DFT results

Ba4Hf3PbO12 (P4/mmm) | LDA | mean atomic volume 14.3 A^3/atom
Ni3BAs (C2/m) | r2SCAN | mean atomic volume 10.8 A^3/atom
NaPuSeS (R3m, no. 160) | r2SCAN | mean atomic volume 25.4 A^3/atom
MnCu2Ga (Fm-3m) | OFR2 | mean atomic volume 12.6 A^3/atom
NaC (Immm) | PBEsol | mean atomic volume 17.5 A^3/atom; vs measured: volume = 18.05 Å³/atom (diffraction)
LuWO$_4$ (P2/c, no. 13), under 10 GPa pressure | PBEsol | mean atomic volume 11.0 A^3/atom
Rh$_3$S$_8$ (R-3, no. 148) | r2SCAN | mean atomic volume 16.7 A^3/atom
Pb3BiV3O12 (Cc) | rev-vdW-DF2 | mean atomic volume 16.6 A^3/atom
KGdO2 (R-3m) | r2SCAN | mean atomic volume 16.6 A^3/atom
Ni4Al3In5 (P-43m) | HISS | mean atomic volume 17.6 A^3/atom
FeScTaO$_5$ (Cmc2$_1$, no. 36) | r2SCAN+U | mean atomic volume 12.9 A^3/atom
Er2SiO4S (Cmce) | r2SCAN | mean atomic volume 13.8 A^3/atom
Sr$_4$LaTe$_5$ (I4/mmm, no. 139) | r2SCAN+rVV10 | mean atomic volume 36.1 A^3/atom
Lu$_2$Zr$_2$O$_7$ (P-1, no. 2), spin polarisation off | r2SCAN | mean atomic volume 14.7 A^3/atom
Y$_2$ZnTiO$_6$ (P2$_1$/c, no. 14) | r2SCAN | mean atomic volume 11.4 A^3/atom
TiMo$_4$ (C2/m, no. 12), (010)-plane biaxial strain: +3% | SevenNet-l3i5 (machine-learned potential) | mean atomic volume 16.2 A^3/atom
Ag$_3$TlZrS$_4$ (P-43m, no. 215), (001)-plane biaxial strain: +1% | HSE06 | mean atomic volume 28.3 A^3/atom
BaVAs$_2$O$_8$ (C2/m, no. 12), (001)-plane biaxial strain: +1% | CHGNet 0.3.0 (machine-learned potential) | mean atomic volume 15.4 A^3/atom; vs measured: unstrained BaVAs2O8 (P21/c): volume = 13.99 Å³/atom (diffraction)
Cs$_3$SbTe$_4$ (I-43m, no. 217) | r2SCAN+rVV10 | mean atomic volume 46.5 A^3/atom
La$_2$CuSn$_4$ (Amm2, no. 38) | r2SCAN | mean atomic volume 26.9 A^3/atom
In$_2$Ge$_3$Sb$_2$ (P3, no. 143) | r2SCAN+rVV10 | mean atomic volume 29.8 A^3/atom
CaTaWC (Cmcm) | r2SCAN | mean atomic volume 19.7 A^3/atom
B20 nickel monosilicide (P2$_1$3, no. 198) | HSEsol | mean atomic volume 10.9 A^3/atom; vs measured: NiSi (Pnma): volume = 12.09 Å³/atom (diffraction)
SrRu$_3$O$_9$ (P2$_1$/m, no. 11) | r2SCAN | mean atomic volume 12.2 A^3/atom
Pb$_4$V$_2$O$_4$(Se$_2$O$_5$)(SeO$_3$)$_4$ (Fdd2, no. 43) | AM05 | mean atomic volume 16.0 A^3/atom; vs measured: volume = 15.07 Å³/atom (296 K, diffraction)
La4PCl5 (C2/m) | r2SCAN+rVV10 | mean atomic volume 29.6 A^3/atom
Ge$_2$SnSSe$_2$ (P-3m1, no. 164) | PET-MAD-S 1.6 (machine-learned potential) | mean atomic volume 23.2 A^3/atom
La2In8Ga (P4/mmm) | r2SCAN | mean atomic volume 26.7 A^3/atom
La0.476Nd0.524AlO3 (Pm-3m), random alloy | r2SCAN | mean atomic volume 10.7 A^3/atom
Ba$_3$OTe$_2$ (P-3m1, no. 164) | r2SCAN | mean atomic volume 34.9 A^3/atom
ScHf2Co4Si4 (Immm) | r2SCAN | mean atomic volume 13.8 A^3/atom
Cu5In (C2/m), +3% biaxial strain in the (001) plane | LDA | mean atomic volume 12.8 A^3/atom